Benchmark for CuMnO2 (C2/m)

Volume: calculated: BEEF-vdW 12.19 Å³/atom; PBE0 11.63 Å³/atom; r2SCAN+U+rVV10 11.44 Å³/atom; PBEsol 11.17 Å³/atom; AM05 11.25 Å³/atom; PBE 11.82 Å³/atom; HSE06 11.63 Å³/atom; HSEsol 11.23 Å³/atom; BLYP 12.45 Å³/atom; SevenNet-l3i5 (machine-learned potential) 12.13 Å³/atom; rVV10 11.84 Å³/atom; r²SCAN 11.45 Å³/atom; PBEsol, at 300 K with vibrations, on the crystal relaxed again in that 11.26 Å³/atom; PBE+D3 11.45 Å³/atom | experiment: 11.38 Å³/atom (diffraction)
Bulk modulus: calculated: PBE 103 GPa; PBE0 122 GPa; LDA 213 GPa; PET-OMat, Reuss's bound at 300 K, on a structure that the potential relaxed and DFT didn't 91.4 GPa; HSE06, Reuss's bound, as under hydrostatic pressure 102 GPa; PBEsol 123 GPa; BEEF-vdW 95.5 GPa; HSE06 120 GPa; r²SCAN 129 GPa; PBE, Reuss's bound, as under hydrostatic pressure 83.6 GPa; r2SCAN+U, Reuss's bound at 300 K 105 GPa; BEEF-vdW, Reuss's bound, as under hydrostatic pressure 78.3 GPa; revPBE+D3 116 GPa; PBEsol, Reuss's bound, as under hydrostatic pressure 102 GPa | experiment: 116 GPa (monoclinic distorted delafossite, powder, synchrotron XRD in diamond anvil cell)
Highest zone-center phonon (calculated without LO-TO splitting): calculated: r2SCAN+U 680 cm⁻¹; r²SCAN 683 cm⁻¹ | experiment: 679 cm⁻¹ (powder, Raman scattering at room temperature); 688.7 cm⁻¹ (powder, Raman scattering)